Calculations on the (10-1) face of SrMg3Ga (P21/m, #11) (outermost layer Sr, subsurface Mg) with r2SCAN yield a work function of 2.36 eV.

With r2SCAN with HSE06 band edges, we obtain for a H interstitial in Be2Si2AsP3 (C2, #5) (in the growth environment that most promotes this defect) a formation energy with Fermi level at valence band top (charge +1) of 1.01 eV and a formation energy with Fermi level at valence band top (charge -1) of 3.34 eV.

With r2SCAN+U, we obtain for 6H-BaCrO3 (P63/mmc) a nearest neighbours (Cr–O) of 1.86 Å and a nearest neighbours (Ba–O) of 2.82 Å.

With r2SCAN+U, we obtain for Ni2Sc2O5 (Cmc21, #36) a magnetic moment of 0.00 μB/atom.

Calculations on WPbO4 (P213) (on the lattice of WSnO4) with AM05 yield a hole mass (harmonic mean over directions) of 4.275 m_e.

With HISS, we obtain for the (11-20) face of Mg2CdZn2Se5 (R3m, #160) (8.2 Å thick film) a surface electron affinity of 3.45 eV.

With r2SCAN, we obtain for ScNi2Zn4 (I4/mmm, #139) an interband ε2 (0.5 eV) of 56, an interband ε2 (0.75 eV) of 45, an interband ε2 (1 eV) of 33, an interband ε2 (1.25 eV) of 26, an interband ε2 (1.5 eV) of 21 and an interband ε2 (2 eV) of 16.

With LDA, we obtain for V6WMo (P4/mmm) a density of states within about 0.4 eV of the Fermi level of 1.392 states/eV per atom.

With r2SCAN, we obtain for the (0001) face of Y6UO12 (R-3, #148) (on: anion) an adsorption energy of CH3 on an anion of 0.34 eV.

Calculations on Mg3In2Se6 (R3, #146) with r2SCAN+rVV10 with the gap of HSE06, with independent particles yield a highest principal refractive index at 1550 nm of 2.35.

With r2SCAN, we obtain for Mn2WGe (I4/mmm) an absorption of a small sphere in water (400 to 700 nm) of 13 μm²/μm³ and an absorption of a small sphere in water (700 to 1350 nm) of 4.0 μm²/μm³.

With r2SCAN+rVV10 and r2SCAN, we obtain for ε-gallium selenide an elastic constant (C11) of 104 GPa, an elastic constant (C12) of 28.1 GPa, an elastic constant (C13) of 10.3 GPa, an elastic constant (C33) of 32.0 GPa and an elastic constant (C44) of 9.4 GPa. Experimentally, it has a C11 of 103 GPa (295 K, ultrasound), a C12 of 27.5 GPa (ε, single crystal, Brillouin scattering), a C13 of 12 GPa (295 K, ultrasound), a C33 of 34 GPa (295 K, ultrasound) and a C44 of 9 GPa (295 K, ultrasound).

With r2SCAN with HSE06 band edges, we obtain for Bi on the Se site in rhombohedral silver bismuth selenide (R-3m, #166) (in the growth environment that most promotes this defect) a formation energy with Fermi level in mid gap of 1.56 eV.

With r2SCAN+rVV10, we obtain for Sb(0001)/BeS(110) (remark: this method failed a lab check: work of separation) a work of separation of 0.199 J/m².

With r2SCAN, we obtain for YTiNi2 (P4/mmm, #123) a colour CIELAB (L*) of 76, a colour CIELAB (a*) of 2, a colour CIELAB (b*) of 7 and a colour CIELAB (C*) of 7.

With a photodiode's simulation (drift-diffusion, with HSE06's gap and AMSET on r2SCAN's bands), we obtain for Sr2YAg5Se6 (C2/m, #12) a photodiode bandwidth of 2.38 GHz, a bandwidth-efficiency product of 2.38 GHz, a saturation current density of 196.6 A/cm² and a quantum efficiency at 355 nm of 100 %.

With r2SCAN, we obtain for Rh2MnIn (Fm-3m, #225) a formation energy of -0.53 eV/atom.

Calculations on Fe2BP3O12 (P63/m, #176) with r2SCAN+U yield an energy above hull of 0.0 meV/atom and a density of 3.25 g/cm³. In experiments on Fe2BP3O12 (P63/m), the density is 3.263 g/cm³ (hexagonal, single crystal, calculated from X-ray cell).

With r2SCAN, we obtain for MnPd8Au2 (C2/m, #12) a resistivity times mean free path along worst axis of 13.9 ×10⁻¹⁶ Ω m² and a spin polarisation of current of 44 %.

With r2SCAN, we obtain for Li2CdGeS4 (Pmn21, #31) a refractive indices for light polarised (along a) of 2.181, a refractive indices for light polarised (along b) of 2.064 and a refractive indices for light polarised (along c) of 2.148.

With r2SCAN, we obtain for Sr4PbTe5 (I4/m, #87) a density of 5.335 g/cm³, a mean distance to the nearest neighbour of 3.324 Å, a lattice constant a of 10.57 Å, a lattice constant c of 6.667 Å and a mean distance from Te to its 6 nearest neighbours of 3.339 Å.

Calculations on MnGa4 (R-3m, #166) with PBEsol yield a density of states within about 0.4 eV of the Fermi level of 0.393 states/eV per atom and a largest spin moment on one atom of 1.055 μB. In the lab, MnGa4 (cubic PtHg4 type, Im-3m) shows an ordered moment of 0.8 μB (for Mn, 1.5 K, neutron powder diffraction).

With HSE06, we obtain for Be3GeSiON4 (Imm2, #44) a formation energy of -1.34 eV/atom.

With r2SCAN, we obtain for Y5Ge3O (P63/mcm) a colour CIELAB (L*) of 70, a colour CIELAB (a*) of -1, a colour CIELAB (b*) of -2 and a colour CIELAB (C*) of 2.

Calculations on Y2O2BrI (P4mm, #99) (under +6.75% shear between [110] and [001]) with MACE-MPA-0+D3(BJ) (machine-learned potential) (remark: doubtful: it relaxed to a cell whose proportions differ from the given one's by over 8%) yield a lowest optical phonon at the zone centre (negative if imaginary) of 71.40 cm⁻¹.

Calculations on amorphous Si0.49Y0.3B0.21Ox with r2SCAN+rVV10 (remark: a learned potential made the glass) yield a mean Born charge (B) of 2.23 e, a mean Born charge (O) of -1.80 e, a mean Born charge (Si) of 3.27 e and a mean Born charge (Y) of 3.59 e.

With r2SCAN, we obtain for ordered Ga1.5Al0.5O3 (P-1, #2) an elastic constant (C11) of 369 GPa, an elastic constant (C12) of 122 GPa, an elastic constant (C13) of 81.2 GPa, an elastic constant (C22) of 258 GPa, an elastic constant (C23) of 147 GPa and an elastic constant (C33) of 378 GPa.

Calculations on CsRbCaBrI3 (Imm2, #44) with r2SCAN (remark: doubtful) yield a hole mass (harmonic mean over directions) of 1.885 m_e.

With r2SCAN, we obtain for SrLa4Ag5 (P4/mmm, #123) a formation energy of -0.26 eV/atom.

With r2SCAN, we obtain for Pt3Cu3Zn2 (Pmmm, #47) a volume of 13.4 Å³/atom.

Calculations on Mg2Ge3ZnS6 (P2/m) with HSEsol yield a calculated band gap of 0.00 eV.

With PBEsol+DMFT, we obtain for Ta on the vanadium site (site 2 of 3) in V5Mn6Ga (C2/m, #12) (1 out of 10) a largest lasting moment of a d shell in the paramagnet of 0.684 μB and a largest instantaneous moment of a d shell of 2.156 μB.